According to DFT-r2SCAN, SrV3NSe4 [P-1] has a largest local moment of 1.65 μB, a saturation magnetization of 0.00 T and an energy by which FM order is favored over the best competing order of -26 meV per magnetic atom.

At the DFT-r2SCAN level, Ho-211 (BaHo₂CuO₅) shows a B/G of 1.85, a speed of longitudinal sound waves of 5.33 km/s, a shear-wave speed cs of 2.99 km/s, a mean acoustic wave velocity of 3.32 km/s, a θ_Debye of 416 K and a κL,min of 1.1 W/(m·K).

At the HSE06 + SOC level, electrons in the conduction band of InSe (indium monoselenide) [I4/mmm] shows a Seebeck coefficient at 900 K and a carrier concentration of 1e+18 cm⁻³ of -46 μV K⁻¹, a Seebeck coefficient at 900 K and a carrier concentration of 1e+19 cm⁻³ of -74 μV K⁻¹, a Seebeck coefficient at 900 K and a carrier concentration of 1e+20 cm⁻³ of -168 μV K⁻¹ and a Seebeck coefficient at 900 K and a carrier concentration of 1e+21 cm⁻³ of -60 μV K⁻¹.

According to DFT-r2SCAN, BaPt₂Zn₂ [I4/mmm] has an atomic volume of 20.9 Å³ per atom.

At the r2SCAN+rVV10 level, C₂H₈ClN₅O [P1̄] shows an electric field gradient Vzz at O of -13.4 ×10²¹ V/m², a (Vxx − Vyy)/Vzz at the O site of 0.80, a magnitude of the O quadrupole coupling constant of 8.27 MHz, a frequency of the uppermost O NQR line of 2.26 MHz, an electric field gradient Vzz at Cl of 1.61 ×10²¹ V/m² and a (Vxx − Vyy)/Vzz at the Cl site of 0.17.

Experiment gives CsTaN2 (Fd-3m) a band gap of 2.2 eV (powder, diffuse reflectance). At the DFT-HSE06 level, CsTaN₂ [I4̄2d] shows a calculated Eg^dir of 3.26 eV, a calculated electronic band gap Eg with SOC included of 3.14 eV, a density ρ of 6.66 g/cm3 and an E_hull (compound itself excluded from the hull) of -182 meV atom⁻¹.

At the DFT (LDA) level, Na2CuPS4 [I-4] (remark: doubtful: it relaxed to a cell whose proportions differ from the given one's by over 8%) shows a calculated bandgap of 1.97 eV.

According to DFT-r2SCAN, ZrTi₃O₈ [C2/c] has a calculated bandgap of 2.85 eV.

According to r2SCAN+U, Rb₄Fe₂O₅ [C2/c] has a hydrostatic pressure coefficient of the energy gap of 46.4 meV/GPa, a calculated band gap volume deformation potential of -1.82 eV, a calculated direct-gap volume deformation potential aV of -1.77 eV, a d ln M/d ln V of 0.07 and a bulk modulus −V(∂P/∂V) of 39.2 GPa.

At the DFT-r2SCAN level, Ti₃Fe₃N [Fd3̄m] shows a DOS at EF of 0.47 per eV per atom.

At the DFT-r2SCAN level, a dilute O solute in Mg3Ti13C8 [Pm-3m] shows a heat of solution of oxygen on the carbon sublattice of -7.99 eV, a heat of solution of oxygen on the carbon sublattice at the solubility limit of -1.78 eV and a change in supercell volume on replacing one carbon atom with oxygen of -0.7 Å³.

At the r2SCAN+U level, Cs2CoSiO4 [Cmc21] shows a pressure coefficient dω/dp of the highest optical phonon of 5.7 cm-1/GPa, a −∂ln ν/∂ln V for the topmost phonon mode of 0.22, a min. Grüneisen γ (modes ≥ 50 cm-1) of 0.1 and a B0 of 38 GPa.

According to r2SCAN + SOC, Li2Pt(OH)6 [P-3] has a valence-band spin splitting Δv of 0.00 meV, a valence-band linear Rashba/Dresselhaus spin-splitting coefficient of 0.00 eV Å, a spin splitting of the conduction band of 0.00 meV and a conduction band spin splitting parameter αc of 0.00 eV Å.

According to DFT-r2SCAN, ScMgRh₅P₂ [P4/mmm] has a bare Drude plasma energy of 4.31 eV, a smallest principal value of unscreened ħω_p of 4.26 eV, a lowest plasmon energy of 18.97 eV, a plasmonic quality factor −ε1/ε2 at 633 nm of 0.39, a solar absorptance of an opaque sample of 36 % and a visible transmittance T_vis at a film thickness of 10 nm of 22 %.

According to SevenNet-0 (machine-learned potential), HfZrMoGa [P4mm] (remark: without LO-TO splitting) has a top zone-centre optical mode of 171 cm^-1.

At the DFT-r2SCAN level, Ca₂Pt₃CuAl₄ [P4̄m2] shows an intraband plasma frequency of 4.78 eV, an rms band velocity at the Fermi level of 6.08 ×10⁵ m/s, a ρ0 × λ of 13.6 ×10⁻¹⁶ Ω m², a smallest principal plasma frequency of 3.50 eV, a maximum plasma frequency of 5.30 eV and a figure of merit ρλ along the optimal transport axis of 10.8 ×10⁻¹⁶ Ω m².

According to HSE06 + SOC, Ag₂CdGeS₄ [I4̄2m] has a ratio of electrical conductivity to relaxation time at 900 K without doping of 0.00029 ×10¹⁸ per Ω m s.

At the DFT-r2SCAN level, Nb₅Ru₆Cu [Immm] shows an average imaginary part of the interband relative permittivity (800–2500 nm) of 54.

According to r2SCAN+rVV10, TaRuN [P4/nmm] has a density of electronic states g(E) within roughly 0.2 eV on either side of the Fermi level of 0.578 states/eV per atom.

According to r2SCAN+U+rVV10, Tl₂MnBr₄Cl [P4/mmm] has a partial DOS of Tl 6s states at EF per eV and Tl atom of 0.002, a partial DOS of Tl 6p states at EF per eV and Tl atom of 0.004, a partial DOS of Mn 3d states at EF per eV and Mn atom of 0.33, a partial DOS of Br 4p states at EF per eV and Br atom of 0.18 and a partial DOS of Cl 3p states at EF per eV and Cl atom of 0.17.

According to DFT-PBEsol, a thin (001)-oriented layer of HfSi (hafnium monosilicide) (ca. 8 Å thick, outermost hafnium exchanged for platinum) has an avg. NN distance rNN of 2.496 Å, a geometric thickness (center to center of the outermost atoms) of 6.772 Å and a distance from a substituted site to the nearest host atom in the film of 2.351 Å.

At the DFT-r2SCAN level, AcRu₂Si₂ [I4/mmm] shows a CIELAB lightness of 73, a CIELAB a* (+ red, − green) of -5, a CIELAB yellow-blue coordinate b* of 8 and a chroma C* of 9.

According to HSE06 + SOC, SrCaZnAsP [Cmc2₁] has a S (undoped, 900 K) of -219 μV K⁻¹.

According to r2SCAN+rVV10, Pb₂PdBr₆ [P2₁/c] (at a temperature of 300 K) has a phononic part of the thermal conductivity of 0.41 W/(m·K), a lattice contribution to thermal conductivity in the isotopically pure limit of 0.41 W/(m·K), a κ_lat (grain size 100 nm) of 0.36 W/(m·K), a phonon thermal diffusivity of 0.30 mm²/s, a volumetric heat capacity at constant volume of 1.39 MJ/(m³ K) and a heat-capacity-weighted anharmonic linewidth (% of frequency) of 7.1.

At the r2SCAN+rVV10 level, the (001) surface of SrNi₄P₂ [P4₂/mnm] (5.2-Å-thick slab) shows a calculated bandgap of 0.00 eV.

According to Meep, on r2SCAN+rVV10 with the gap of HSE06, Bi14O14(TeO3)4Te3 [Fmm2] has a wire-grid polarizer extinction ratio at 248 nm of 41.8 dB and a WGP transmittance at 248 nm of 43 %.

At the DFT-r2SCAN level, Sc₂Rh₃Zn [P3̄m1] shows an average Bader volume per Sc atom of 9.6 Å³, an average Bader volume per Rh atom of 20.0 Å³ and an average Bader volume per Zn atom of 12.6 Å³.

According to r2SCAN+rVV10, ML PtS₂ on a TaSe₂ electrode has an unrelaxed W_sep of 0.315 J/m2, an interfacial separation d_int of 3.123 Å, a work function Φ of the contact of 5.619 eV and a vacuum level change (sheet-covered minus bare surface) of -0.008 eV.

At the DFT-r2SCAN level, Zr₄CuZn [I422] shows a Bader partial charge averaged over Zr sites of 0.65 e, a Bader partial charge averaged over Cu sites of -1.29 e and a Bader partial charge averaged over Zn sites of -1.17 e.

According to r2SCAN with HSE06 band edges, O vacancy in CaBi2HfO6 [R3] (site 9b at 0.03 0.75 0.61, in the growth that favours it most) (remark: further charges may be stable) has a formation energy with the Fermi level at midgap of 1.35 eV.

At the DFT-HSE06 level, Tl₂Ni₂TeO₆ [C2/m] shows a largest absolute integrated magnetization in any Ni atomic sphere of 1.71 μB.

According to r2SCAN+U, Dy2Co(SO4)2(TeO3)2 [P-1] has an atomic volume of 13.6 Å³ per atom.